First-principles data

BaSrBi10 (C2/m) by DFT-r2SCAN (remark: doubtful: it relaxed to a cell whose proportions differ from the given one's by over 8%) → lowest optical phonon frequency at Γ (imaginary shown as negative) 21.58 cm-1
Br6K2LiSc (#87) by BEEF-vdW → theoretical bandgap energy 3.1 eV
Br6CeNaRb (#163) by r2SCAN+rVV10 → mean atomic volume 37 A^3/atom
Rb2Se5 (C2/m) by WC (remark: without LO-TO splitting) → highest-frequency Γ mode without LO–TO splitting 233 cm-1
Ag2Au (Immm) by DFT-r2SCAN → perceptual lightness L* 96, redness (a*) -8, colour coordinate b* 24, CIELAB chroma 25
N3ScY2 (#164) by DFT-HSE06 → high-frequency dielectric constant ε∞ 8.23, refractive index n 2.87, birefringence δ 0.011, reflectivity below the band gap 0.233, electronic dipole polarizability 13.7 Å³ per formula unit
C16H15N (#4) by r2SCAN+rVV10 → mean net atomic charge of C from Bader analysis 0.02 e, mean net atomic charge of H from Bader analysis 0.07 e, mean net atomic charge of N from Bader analysis -1.33 e
Zr5N4 (Cmmm) by DFT-r2SCAN → enthalpy of formation -1.7 eV atom⁻¹
Ag5Y (#216), neutral antisite Y on the Ag sublattice (Y_Ag) (6-fold site), 24-atom cell, Ag-rich by MS1 (remark: doubtful: it includes the strain energy of another functional's geometry) → E_form 1.6 eV
Ag2Br3ClHg (#8) by r2SCAN+rVV10 → effective hole mass 12° away from the [10−1] direction 1.0 m_0, hole effective mass along [010] 2.2 m_0, effective hole mass 29° away from the [101] direction 2.9 m_0
zinc blende CdTe, vacancy–Br complex (V_Cd–Br_Te) by DFT-HSE06 (remark: shallow levels aren't counted) → highest thermodynamically stable charge state 1 e, lowest stable charge state q_min -1 e
B2 CoAl (Pm-3m), +4.5% shear strain between [001] and [110] by PET-OMat-S (machine-learned potential) → lowest optical phonon frequency at Γ (imaginary shown as negative) 294.2 cm-1
B21H18K (#5) by DFT-r2SCAN → enthalpy of formation -0.2 eV atom⁻¹
CaS(100) with a Pt2B(0001) overlayer by r2SCAN+rVV10 → shortest nearest-neighbour distance across the interface 2.42 Å, potential step due to the interface dipole 2.63 eV
CCdFO3Rb (#188) by DFT-r2SCAN (remark: signs depend on the cell's orientation) → 22 component of the linear electro-optic tensor r -2.49 pm/V
skutterudite LaP12Ru4 by B3LYP → effective isotropic shear modulus μ 104 GPa, Young's modulus (isotropic average) 256 GPa, polycrystalline Poisson's ratio ν 0.229, elastic modulus C11 285 GPa, elastic modulus C12 93.8 GPa, elastic modulus C13 93.8 GPa
AlFeU (#189) by PET-OMat-S (machine-learned potential) (remark: without LO-TO splitting) → highest-frequency Γ mode without LO–TO splitting 411 cm-1
54Al2O3-46Ta2O5 glass (mol%) by r2SCAN+rVV10 (remark: a learned potential made the glass) → ρ 5.763 g/cm3, Young modulus 110.641 GPa, mean coordination of the cations 5.015, bond length averaged over all bonds 1.883 Å, formation energy relative to the pure elements -3.103 eV atom⁻¹
CaIr6In6 (Immm) by DFT-r2SCAN → mean Ca Bader volume 13.5 Å^3, mean Ir Bader volume 20.6 Å^3, mean In Bader volume 17.3 Å^3
BaF4Zn (#36) by BLYP → cell length a 4.256 Å, unit cell dimension b 15.124 Å, unit-cell parameter c 6.041 Å; vs observed: a = 4.191, b = 14.513, c = 5.836 Å (10 K, diffraction, on the paper's own axes)
ordered ZnSe0.5S0.5 (#160), substitutional N impurity at the S site (N_S), in the growth that favours it most by r2SCAN with HSE06 band edges → defect formation energy at the valence band maximum (q = +1) 3.26 eV, defect formation energy at the valence band maximum (q = 0) 2.73 eV, defect formation energy at the valence band maximum (q = -1) 2.83 eV
Mg4O6SnZn (#12) by DFT-r2SCAN → enthalpy of formation -2.2 eV atom⁻¹
Ge(TeO3)2 (P21/c), holes by r2SCAN with spin–orbit coupling → 900 K Seebeck coefficient when doped to 1e+18 carriers per cubic centimeter 822 μV/K, 900 K Seebeck coefficient when doped to 1e+19 carriers per cubic centimeter 624 μV/K, 900 K Seebeck coefficient when doped to 1e+20 carriers per cubic centimeter 426 μV/K, 900 K Seebeck coefficient when doped to 1e+21 carriers per cubic centimeter 232 μV/K
CuNi (#164), 4 + 4 superlattice by vdW-DF → DOS within ~0.4 eV of EF 0.993 states/eV per atom, spin polarization near the Fermi level -50.36 %, max. atomic spin moment ms 0.604 μ_B
AlTiN2 (P4/mmm) by DFT-r2SCAN → resistivity at 300 K with current parallel to a 15 μΩ-cm, resistivity parallel to c at 300 K 11 μΩ-cm
Ba6RhAu2S (R3) by DFT-r2SCAN → elastic constant C11 36.4 GPa, elastic constant C12 20.1 GPa, elastic constant C13 19.7 GPa, elastic constant C33 36.7 GPa, elastic constant C44 10.5 GPa, elastic constant C14 -0.8 GPa
H6O6PtRb2 (#147) by r2SCAN+rVV10 → hole effective mass in the ab plane 27 m_0, hole effective mass along [001] 1.9 m_0
Al2HgTe4(100) surface (#82), Te-terminated, with half a plane of Te and HgAl2 beneath by r2SCAN+rVV10 → shift of the outer Te atoms toward the vacuum, relative to the slab midplane 0.17 Å
ordered In0.5Al0.5P0.25As0.75 (#115), +2% biaxial strain in the (110) plane by r2SCAN+D4 → ΔE vs. the undeformed cell 6.034 meV/atom, half-trace of the in-plane stress tensor (compression negative) 1.921 GPa
HfInO6Sb (#163) by DFT-r2SCAN → one-dimensional r.m.s. amplitude of vibration of indium atoms at 298 K 0.064 Å, one-dimensional r.m.s. amplitude of vibration of hafnium atoms at 298 K 0.067 Å, one-dimensional r.m.s. amplitude of vibration of antimony atoms at 298 K 0.057 Å, one-dimensional r.m.s. amplitude of vibration of oxygen atoms at 298 K 0.074 Å
BPS4 (#112) by a fit to the RPA's screening (on r2SCAN's bands) → inverse screening length 1.26 Å⁻¹
CoFeO6Sr2 (#65) by r2SCAN+U → spectral position of the reflectivity minimum 520 nm, reflectance at the dip 32 %